First-principles data

With phonons alone in r2SCAN, at 300 K, we obtain for tetragonal Lu1 Os2 Si2 [I4/mmm, #139] a mean free path of electrons at 300 K in r2SCAN of 6.4 nm. With r²SCAN, we obtain for rhombohedral Dy1 Pb1 Pt1 Rh3 [R3m, #160] a formation energy of -0.54 eV per atom. Calculations on monoclinic Mo3 Sn4 Y2 [P21/c, #14] with r2SCAN, from the optical spectrum yield a plasma energy of the free electrons of 1.52 eV. With r2SCAN+rVV10, we obtain for monoclinic Br2 Nb1 O4 Ta1 [P21/m, #11] a mean electron effective mass of 0.55 electron masses. With r2SCAN+rVV10, we obtain for trigonal B1 I1 O3 Pb2 [P321, #150] a volume of 22.2 Å³ per atom. Calculations on Mg2Rh5GeB2 [P4/mbm] with r²SCAN yield a computed band gap of 0.00 eV. Calculations on BaCuTiS3 [Cmcm] with r²SCAN yield a density of 4.65 g/cm³, an energy above competing phases of 44 meV/atom and a cohesive energy of 4.84 eV/atom. With r²SCAN, we obtain for rhombohedral Cu1 S6 V3 [R3, #146] a formation energy of -0.96 eV per atom. With PBE, we obtain for zinc-blende HgSe [F-43m] (+1.2% biaxial strain in the (111) plane) a lowest optical phonon at the zone centre (negative if imaginary) of 104.7 cm⁻¹. Calculations on orthorhombic Au1 Pt1 Zr1 [Cmcm, #63] with r2SCAN+rVV10 yield a density of 14.98 g/cm³, a cohesive energy of 6.23 eV/atom and a states at Fermi level of 0.319 per eV per atom. Measurements on K1 Mg1 Sb1 (P4/nmm) find a volume of 31.65 Å³/atom (diffraction). Calculations on tetragonal K1 Mg1 Sb1 [P4/nmm, #129] with HSEsol yield a volume of 31.1 Å³ per atom. With r²SCAN, we obtain for RhZn2 [Pnma] a net magnetic moment of 0.00 μB per atom. Calculations on tetragonal Eu4 O1 Sb2 [I4/mmm, #139] with r²SCAN yield a net magnetic moment of 4.00 μB per atom. Calculations on tetragonal B4 Gd1 Os4 [P42/n, #86] with r²SCAN yield a largest atomic moment of 7.00 μB, a magnetisation of 0.66 T, a size of the spin polarisation at Fermi level of 36 % and a lead of parallel spins over the best other order of 7 meV per magnetic atom. With r2SCAN+rVV10, we obtain for cubic As1 Cs1 Rb2 [Fm-3m, #225] a bulk modulus of 16 GPa. With r²SCAN, we obtain for orthorhombic Ce1 Hf2 O6 [Pca21, #29] a volume of 12.0 Å³ per atom.